Computed values

At the r2SCAN+rVV10 level, amorphous Si69Ca31 oxide (remark: a learned potential made the glass) shows a vibrational entropy at 300 K of 1.95 k_B per atom and a ZPVE of 93.0 meV atom⁻¹.
At the r²SCAN level, Pt₆AlGe (#123) shows an energy above the ground-state hull of 40 meV atom⁻¹, a crystal binding energy relative to isolated atoms of 5.69 eV atom⁻¹, a DOS at EF of 0.48 per eV per atom, a γ_bare of 8.96 mJ/(mol K²), a crystal density of 17.63 g/cm^3 and a ΔEf with SOC of -0.462 eV atom⁻¹.
At the r2SCAN+rVV10 level, amorphous Ti49Ge34Al17 oxide (remark: a learned potential made the glass) shows a vibrational entropy at 300 K of 2.03 k_B per atom and a ZPVE of 79.3 meV atom⁻¹.
At the r²SCAN level, CaPtIn (#62) shows an entropy of lattice vibrations at 50 K of 18.3 J/(mol K), an entropy of lattice vibrations at 100 K of 50.1 J/(mol K), an entropy of lattice vibrations at 200 K of 94.8 J/(mol K), an entropy of lattice vibrations at 298 K of 123.3 J/(mol K), an entropy of lattice vibrations at 600 K of 174.9 J/(mol K) and an entropy of lattice vibrations at 1000 K of 212.7 J/(mol K).
At the r²SCAN level, ZrPd₉Ag₂ (#123) shows an energy above the ground-state hull of 29 meV atom⁻¹, a crystal binding energy relative to isolated atoms of 4.35 eV atom⁻¹, a DOS at EF of 0.75 per eV per atom, a γ_bare of 21.1 mJ/(mol K²) and a crystal density of 11.17 g/cm^3.
According to r2SCAN+rVV10, amorphous silicon yttrium aluminum oxynitride (Si₀.₃₉Y₀.₃₆Al₀.₂₅O₁.₂₃₃N₀.₃₀₈) (remark: a learned potential made the glass) has a vibrational entropy at 300 K of 1.91 k_B per atom and a ZPVE of 86.8 meV atom⁻¹.
According to r²SCAN, Na₄HgF₇ (#8) has an energy above the ground-state hull of 98 meV atom⁻¹, a crystal binding energy relative to isolated atoms of 3.24 eV atom⁻¹, a DOS at EF of 0.55 per eV per atom, a γ_bare of 15.6 mJ/(mol K²), a crystal density of 4.32 g/cm^3 and a ΔEf with SOC of -2.333 eV atom⁻¹.
According to PBEsol, HfB (hafnium monoboride) (#63) has a min. optical phonon freq. at Γ (imag. as negative) of 166.9 1/cm, a directionally averaged linear coefficient of thermal expansion (CTE) at 300 K of 5.723 10⁻⁶/K, an average Grüneisen parameter at 300 K of 1.349, a Cp at 300 K of 40.14 J/(mol K) and an entropy at 298.15 K of 44.06 J/(mol K).
At the r²SCAN level, HfZrZn₂ (#123) shows an energy above the ground-state hull of 15 meV atom⁻¹, a crystal binding energy relative to isolated atoms of 4.03 eV atom⁻¹, a DOS at EF of 0.18 per eV per atom, a γ_bare of 1.68 mJ/(mol K²), a crystal density of 9.24 g/cm^3 and a ΔEf with SOC of -0.283 eV atom⁻¹.
According to r²SCAN, Ba₃Ti₂O₇ (#42) has an entropy of lattice vibrations at 50 K of 20 J/(mol K), an entropy of lattice vibrations at 100 K of 74 J/(mol K), an entropy of lattice vibrations at 200 K of 187 J/(mol K), an entropy of lattice vibrations at 298 K of 277 J/(mol K), an entropy of lattice vibrations at 600 K of 466 J/(mol K) and an entropy of lattice vibrations at 1000 K of 613 J/(mol K).
According to r²SCAN, ZrTa2B6 (P6/mmm) has an energy above the ground-state hull of 38 meV atom⁻¹, a crystal binding energy relative to isolated atoms of 7.34 eV atom⁻¹, a DOS at EF of 0.24 per eV per atom, a γ_bare of 5.04 mJ/(mol K²), a crystal density of 10.11 g/cm^3 and a ΔEf with SOC of -0.808 eV atom⁻¹.
At the r²SCAN level, Sc₅Zr₃N₈ (#166) shows an energy above the ground-state hull of 3 meV atom⁻¹, a crystal binding energy relative to isolated atoms of 6.85 eV atom⁻¹, a DOS at EF of 0.21 per eV per atom, a γ_bare of 7.8 mJ/(mol K²) and a crystal density of 5.45 g/cm^3.
According to r²SCAN, Sr₂V₂O₇ (strontium pyrovanadate) (#12) has a constant-volume heat capacity (Cv, 50 K) of 50 J/(mol K), a constant-volume heat capacity (Cv, 100 K) of 108 J/(mol K), a constant-volume heat capacity (Cv, 200 K) of 174 J/(mol K), a constant-volume heat capacity (Cv, 298 K) of 208 J/(mol K), a constant-volume heat capacity (Cv, 600 K) of 251 J/(mol K) and a constant-volume heat capacity (Cv, 1000 K) of 265 J/(mol K).
According to r²SCAN, BaGaBi (P3m1) has a min. optical phonon freq. at Γ (imag. as negative) of 84.28 1/cm, a directionally averaged linear coefficient of thermal expansion (CTE) at 300 K of 17.11 10⁻⁶/K, an average Grüneisen parameter at 300 K of 1.492, a Cp at 300 K of 75.12 J/(mol K) and an entropy at 298.15 K of 145.14 J/(mol K).
According to r²SCAN, NiAs-type PtPb has an energy above the ground-state hull of 0.0 meV atom⁻¹, a crystal binding energy relative to isolated atoms of 4.56 eV atom⁻¹, a DOS at EF of 0.47 per eV per atom, a γ_bare of 2.24 mJ/(mol K²), a crystal density of 14.97 g/cm^3 and a ΔEf with SOC of -0.225 eV atom⁻¹. Measurements on it find a formation enthalpy of -69.39 kJ/mol (high-temperature direct synthesis calorimetry).
According to r²SCAN, BiAm3Ru4O14 (R-3m) has an energy above the ground-state hull of 8 meV atom⁻¹, a crystal binding energy relative to isolated atoms of 5.30 eV atom⁻¹, a DOS at EF of 0.29 per eV per atom, a γ_bare of 15.2 mJ/(mol K²), a crystal density of 9.48 g/cm^3 and a ΔEf with SOC of -1.936 eV atom⁻¹.